At the HSEsol level, lead hafnate [Pbam, #55] shows a ΔEf of -2.6 eV per atom.

At the SevenNet-0 (machine-learned potential) level, In5MnPt6 [Immm, #71] (remark: doubtful: it relaxed to a cell whose proportions differ from the given one's by over 8%) shows a ΔEf of -0.4 eV per atom.

According to PET-OMat-S (machine-learned potential), In2Al2N3Sb [R3m, #160] has a ΔEf of -0.5 eV per atom.

At the DFT-r2SCAN level, HoPdAl [Pnma, #62] shows a ΔEf of -0.9 eV per atom.

At the DFT-r2SCAN level, BaRh2Cu [R3m, #160] shows a ΔEf of -0.1 eV per atom.

At the DFT-r2SCAN level, ScHf4NbSi4 [P4/m, #83] shows a ΔEf of -0.8 eV per atom.

At the N12 level, Cr2AuSe4 [Fd-3m, #227] shows a ΔEf of -0.3 eV per atom.

At the DFT-r2SCAN level, post-perovskite magnesium metagermanate shows a ΔEf of -2.2 eV per atom. In experiments on MgGeO3 (phase not stated), the formation enthalpy is -1208.3 kJ/mol (298 K).

At the rev-vdW-DF2 level, Ta2NbW5 [Amm2, #38] (remark: doubtful: it includes the strain energy of another functional's geometry) shows a ΔEf of -0.1 eV per atom.

According to r2SCAN+SOC, Cs2InGaSe4 [C2, #5] has a ΔEf of -1.1 eV per atom.

At the r2SCAN+rVV10 level, Pt2SbTe [R3m] shows a ΔEf of -0.3 eV per atom.

According to r2SCAN+D3, MoPt2-type VPt2 [Immm, #71] has a ΔEf of -0.6 eV per atom. Measurements on it find a formation enthalpy of -111.6 kJ/mol (direct synthesis calorimetry at 1473 K).

At the DFT-PBEsol level, Nb3Cu5 [P4/mmm] shows a ΔEf of 0.1 eV per atom.

According to mBEEF, Ta2RuN3 [P-62m, #189] (remark: doubtful: it includes the strain energy of another functional's geometry) has a ΔEf of -0.7 eV per atom.

At the r2SCAN+D3(BJ) level, CsKAuBi [Ama2] shows a ΔEf of -0.5 eV per atom.

According to DFT-r2SCAN, TaWInC [P-6m2, #187] has a ΔEf of -0.1 eV per atom.